Calculated properties

| formula | symmetry | system | theory | remark | result | experiment |
|---|---|---|---|---|---|---|
| monoclinic RbTaO3 | C2/m | - | r²SCAN+rVV10 | - | energy of formation -2.89 eV/atom | - |
| zinc silicon nitride (ZnSiN2) | R3m | +1.5% biaxial strain in the (0001) plane | vdW-DF | - | volume 11.4 Å³/atom | - |
| MgZnSe2 | R3m | - | DFT-LDA | - | volume 23.4 Å³/atom | - |
| GaScBr6 | P312 | - | r²SCAN+D4 | - | volume 29.7 Å³/atom | - |
| RbNa2BaH5 | C2 | - | HSE06 hybrid DFT | - | calculated least direct gap 4.38 eV | - |
| cubic perovskite STO | - | - | rev-vdW-DF2 | - | volume 12.0 Å³/atom | volume = 11.91 Å³/atom (diffraction) |
| Ba3TiS5 | I4/mcm | - | r²SCAN+rVV10 | - | net moment 0.00 μB/atom | - |
| InCrB2O6 | R-3 | - | PBEsol+DMFT at 600 K | - | magnetic ions' share of the states at the poorer edge of that gap 82 % | - |
| SnGe4STe4 | Cm | - | DFT-LDA | - | mean electron mass 0.16 m_e | - |
| LiCdSn | P63/mmc | (11-20) surface, 7.2 Å film | PET-MAD-S 1.6 (machine-learned potential) | - | surface energy 0.56 J/m2 | - |
| RbIBr2 | Pnma | - | r²SCAN+rVV10 | - | net moment 0.00 μB/atom | - |
| Ru6YLaSi4 | P6/mmm | - | GGA-PBE | doubtful: it includes the strain energy of another functional's geometry | energy of mixing from YRu3Si2 and LaRu3Si2 in the P6/mmm structure 5.980 meV/atom | - |
| Cu3Au-type Zn3Ti | - | - | GGA-PBEsol | without LO-TO splitting | top optical phonon 265 cm-1 | - |
| ZnSrSb2 | Pnma | - | r²SCAN, with a core hole | - | mean Sb 3d5/2 binding energy with a core hole 527.64 eV; range of the Sb 3d5/2 binding energies over the sites 0.27 eV | - |
| NaKTe | P4/nmm | - | GGA-PBEsol | - | mean electronic relative permittivity 4.375; long-wavelength refractive index (mean over directions) 2.092 | - |
| RuFeF6 | P2_1/c | - | r²SCAN+rVV10 | - | largest atomic moment 3.95 μB; magnetisation 0.00 T | - |